Calculated properties

r2SCAN meta-GGA gives TiWB2 [Amm2] a formation energy relative to the convex hull of 11 meV atom⁻¹, an atomization energy per atom of 7.08 eV per atom, a total density of states (TDOS) at E_F of 0.18 per eV per atom, a bare Sommerfeld coefficient of 1.72 mJ/(mol K²), a mass density of 10.27 g/cc and a spin-orbit-corrected formation energy per atom of -0.813 eV per atom.
r2SCAN meta-GGA gives CaCu3Ga2Sb2O12 [Pn-3] a vibrational entropy S_vib at T = 50 K of 14 J/(mol K), a vibrational entropy S_vib at T = 100 K of 74 J/(mol K), a vibrational entropy S_vib at T = 200 K of 226 J/(mol K), a vibrational entropy S_vib at T = 298 K of 362 J/(mol K), a vibrational entropy S_vib at T = 600 K of 660 J/(mol K) and a vibrational entropy S_vib at T = 1000 K of 902 J/(mol K).
r2SCAN meta-GGA predicts that InRh3Te5 [P2/m] has a formation energy relative to the convex hull of 0.0 meV atom⁻¹, an atomization energy per atom of 3.82 eV per atom, a total density of states (TDOS) at E_F of 0.39 per eV per atom, a bare Sommerfeld coefficient of 8.28 mJ/(mol K²), a mass density of 8.32 g/cc and a spin-orbit-corrected formation energy per atom of -0.474 eV per atom.
r2SCAN meta-GGA gives marcasite-type ruthenium diantimonide (RuSb2) a wavenumber of the lowest-lying optical phonon at the Brillouin zone centre (negative if imaginary) of 93.43 cm⁻¹, an orientation-averaged linear thermal expansion coefficient α_L(300 K) of 6.888 ×10⁻⁶ K⁻¹, a Grüneisen parameter at 300 K of 1.416, a C_p(300 K) of 71.40 J/(mol K) and a S_298.15 of 99.06 J/(mol K).
r2SCAN meta-GGA gives SrLaIrO6 [P-31c] a formation energy relative to the convex hull of 125 meV atom⁻¹, an atomization energy per atom of 5.35 eV per atom, a total density of states (TDOS) at E_F of 0.47 per eV per atom, a bare Sommerfeld coefficient of 9.90 mJ/(mol K²), a mass density of 6.11 g/cc and a spin-orbit-corrected formation energy per atom of -2.044 eV per atom.
r2SCAN meta-GGA predicts that Pd6AuIn [C2/m] has a formation energy relative to the convex hull of 0.0 meV atom⁻¹, an atomization energy per atom of 4.09 eV per atom, a total density of states (TDOS) at E_F of 0.63 per eV per atom, a bare Sommerfeld coefficient of 11.76 mJ/(mol K²), a mass density of 12.53 g/cc and a spin-orbit-corrected formation energy per atom of -0.294 eV per atom.
r2SCAN meta-GGA predicts that HfZr2N [Immm] has a formation energy relative to the convex hull of 31 meV atom⁻¹, an atomization energy per atom of 6.65 eV per atom, a total density of states (TDOS) at E_F of 0.45 per eV per atom, a bare Sommerfeld coefficient of 4.28 mJ/(mol K²), a mass density of 8.59 g/cc and a spin-orbit-corrected formation energy per atom of -1.014 eV per atom.
a learned potential, harmonic, on a structure that the potential relaxed and DFT didn't gives DySnO3Cl [C2/m] an edge ratio ν_high/ν_low of the lowest-lying vibrational band gap predicted by an ML potential (1 for a gapless spectrum) of 1.06, a MLIP zero-point energy E_ZPE of 58.2 meV atom⁻¹ and a vibrational entropy at 298 K from a machine-learning potential of 141.0 J/(mol K).
r2SCAN, harmonic, at constant volume gives ZnWN2 [P63mc] a molar heat capacity at constant volume at 298 K (harmonic, r²SCAN) of 72.4 J/(mol K).
r2SCAN meta-GGA gives SrPd3Be2 [P6/mmm] a formation energy relative to the convex hull of 0.0 meV atom⁻¹, an atomization energy per atom of 4.22 eV per atom, a total density of states (TDOS) at E_F of 0.29 per eV per atom, a bare Sommerfeld coefficient of 4.08 mJ/(mol K²) and a mass density of 7.50 g/cc.
r2SCAN meta-GGA predicts that Mg3CuZn8 [R3m] has a formation energy relative to the convex hull of 54 meV atom⁻¹, an atomization energy per atom of 1.83 eV per atom, a total density of states (TDOS) at E_F of 0.22 per eV per atom, a bare Sommerfeld coefficient of 6.4 mJ/(mol K²) and a mass density of 5.95 g/cc.
r2SCAN meta-GGA gives MgIn2GeN4 [I-42m] a constant-volume heat capacity (Cv, 50 K) of 22.4 J/(mol K), a constant-volume heat capacity (Cv, 100 K) of 58.4 J/(mol K), a constant-volume heat capacity (Cv, 200 K) of 112.8 J/(mol K), a constant-volume heat capacity (Cv, 298 K) of 146.4 J/(mol K), a constant-volume heat capacity (Cv, 600 K) of 182.4 J/(mol K) and a constant-volume heat capacity (Cv, 1000 K) of 192.8 J/(mol K).
r2SCAN meta-GGA predicts that Mg3In2Sn2 [C2/m] has a formation energy relative to the convex hull of 87 meV atom⁻¹, an atomization energy per atom of 2.43 eV per atom, a total density of states (TDOS) at E_F of 0.31 per eV per atom, a bare Sommerfeld coefficient of 5.18 mJ/(mol K²), a mass density of 5.01 g/cc and a spin-orbit-corrected formation energy per atom of -0.083 eV per atom.
r2SCAN meta-GGA predicts that Y3Pt7Si4 [C2/m] has a formation energy relative to the convex hull of 14 meV atom⁻¹, an atomization energy per atom of 6.23 eV per atom, a total density of states (TDOS) at E_F of 0.33 per eV per atom, a bare Sommerfeld coefficient of 10.8 mJ/(mol K²), a mass density of 12.17 g/cc and a spin-orbit-corrected formation energy per atom of -1.153 eV per atom.
r2SCAN meta-GGA predicts that Ti2TaAuC [P4/mmm] has a formation energy relative to the convex hull of 106 meV atom⁻¹, an atomization energy per atom of 6.23 eV per atom, a total density of states (TDOS) at E_F of 0.79 per eV per atom, a bare Sommerfeld coefficient of 9.25 mJ/(mol K²), a mass density of 10.89 g/cc and a spin-orbit-corrected formation energy per atom of -0.581 eV per atom.
DFT (PBEsol) predicts that post-perovskite CaPtO3 has an orientation-averaged linear thermal expansion coefficient α_L(300 K) of 7.513 ×10⁻⁶ K⁻¹, a Grüneisen parameter at 300 K of 1.336, a C_p(300 K) of 95.60 J/(mol K) and a S_298.15 of 90.90 J/(mol K). As measured, it has a Grüneisen parameter of 1.16 (291 K, expansion and compression by neutron powder diffraction).
r2SCAN meta-GGA gives dicobalt germanide (Co2Ge) [Pnma] a vibrational entropy S_vib at T = 50 K of 5.4 J/(mol K), a vibrational entropy S_vib at T = 100 K of 24.0 J/(mol K), a vibrational entropy S_vib at T = 200 K of 60.9 J/(mol K), a vibrational entropy S_vib at T = 298 K of 87.3 J/(mol K), a vibrational entropy S_vib at T = 600 K of 137.4 J/(mol K) and a vibrational entropy S_vib at T = 1000 K of 175.2 J/(mol K).
a learned potential, quasi-harmonic to first order, at constant pressure, without any electrons' part, on a structure that the potential relaxed and DFT didn't gives Sr2Zr3N5 [P21/m] a heat capacity at constant pressure at 300 K by a learned potential of 205 J/(mol K).
r2SCAN meta-GGA predicts that Ca2YIn2 [Pnma] has a formation energy relative to the convex hull of 42 meV atom⁻¹, an atomization energy per atom of 3.12 eV per atom, a total density of states (TDOS) at E_F of 0.55 per eV per atom, a bare Sommerfeld coefficient of 6.50 mJ/(mol K²) and a mass density of 4.55 g/cc.
r2SCAN meta-GGA gives calcium lanthanum sulfide (CaLa2S4) [I-42d] a constant-volume heat capacity (Cv, 50 K) of 45.5 J/(mol K), a constant-volume heat capacity (Cv, 100 K) of 106.4 J/(mol K), a constant-volume heat capacity (Cv, 200 K) of 151.2 J/(mol K), a constant-volume heat capacity (Cv, 298 K) of 163.1 J/(mol K), a constant-volume heat capacity (Cv, 600 K) of 171.5 J/(mol K) and a constant-volume heat capacity (Cv, 1000 K) of 173.6 J/(mol K).
r2SCAN meta-GGA gives Cu6Al [R-3] a formation energy relative to the convex hull of 73 meV atom⁻¹, an atomization energy per atom of 3.90 eV per atom, a total density of states (TDOS) at E_F of 0.32 per eV per atom, a bare Sommerfeld coefficient of 5.18 mJ/(mol K²) and a mass density of 8.14 g/cc.
r2SCAN meta-GGA predicts that FePd3Cu [Cmcm] has a formation energy relative to the convex hull of 0.0 meV atom⁻¹, an atomization energy per atom of 4.34 eV per atom, a total density of states (TDOS) at E_F of 0.44 per eV per atom, a bare Sommerfeld coefficient of 5.20 mJ/(mol K²) and a mass density of 10.55 g/cc.
r2SCAN meta-GGA gives PuAl2Si2 [Imma] a formation energy relative to the convex hull of 0.0 meV atom⁻¹, an atomization energy per atom of 4.33 eV per atom, a total density of states (TDOS) at E_F of 0.37 per eV per atom, a bare Sommerfeld coefficient of 4.35 mJ/(mol K²), a mass density of 6.95 g/cc and a spin-orbit-corrected formation energy per atom of -0.372 eV per atom.
r2SCAN, harmonic gives niobium monosulfide (NbS) [P-6m2] an upper-to-lower edge frequency ratio of the lowest phonon band gap (r2SCAN, 1 if no gap) of 1.23, a DFT-r2SCAN zero point energy of 45.9 meV atom⁻¹ and a phonon entropy at 298 K calculated with r2SCAN of 48.6 J/(mol K).
r2SCAN, harmonic gives LiSr2GaAs2F2 [P-4m2] an upper-to-lower edge frequency ratio of the lowest phonon band gap (r2SCAN, 1 if no gap) of 1.02, a DFT-r2SCAN zero point energy of 36.8 meV atom⁻¹ and a phonon entropy at 298 K calculated with r2SCAN of 244.8 J/(mol K).
PBEsol+DMFT gives HfV2In [P4/mmm] (remark: not the ground state) a Sommerfeld coefficient γ of 32.412 mJ/(mol K²).
r2SCAN meta-GGA gives La8S [P-62m] a formation energy relative to the convex hull of 81 meV atom⁻¹, an atomization energy per atom of 4.28 eV per atom, a total density of states (TDOS) at E_F of 1.06 per eV per atom, a bare Sommerfeld coefficient of 22.41 mJ/(mol K²) and a mass density of 6.03 g/cc.
r2SCAN meta-GGA predicts that CaNi4C [P6/mmm] has a formation energy relative to the convex hull of 20 meV atom⁻¹, an atomization energy per atom of 4.83 eV per atom, a total density of states (TDOS) at E_F of 0.60 per eV per atom, a bare Sommerfeld coefficient of 8.46 mJ/(mol K²) and a mass density of 6.61 g/cc.
PBEsol+DMFT gives MnCo [P-6m2] a Sommerfeld coefficient γ of 9.866 mJ/(mol K²).
r2SCAN meta-GGA predicts that Sr2IrPtAl4 [Amm2] has a formation energy relative to the convex hull of 0.0 meV atom⁻¹, an atomization energy per atom of 4.65 eV per atom, a total density of states (TDOS) at E_F of 0.46 per eV per atom, a bare Sommerfeld coefficient of 8.64 mJ/(mol K²), a mass density of 6.24 g/cc and a spin-orbit-corrected formation energy per atom of -0.800 eV per atom.
r2SCAN meta-GGA predicts that nickel-hafnium-cobalt-nitrogen glass (65 at.% Ni, 16 at.% Hf, 9 at.% Co and 10 at.% N) (remark: a learned potential made the glass) has a vibrational entropy S_vib at 300 K of 3.69 k_B per atom and a phonon zero-point energy of 38.0 meV atom⁻¹.
r2SCAN meta-GGA gives Ti2Ni5Cu [I4/mmm] a formation energy relative to the convex hull of 95 meV atom⁻¹, an atomization energy per atom of 4.88 eV per atom, a total density of states (TDOS) at E_F of 1.20 per eV per atom, a bare Sommerfeld coefficient of 22.56 mJ/(mol K²) and a mass density of 8.08 g/cc.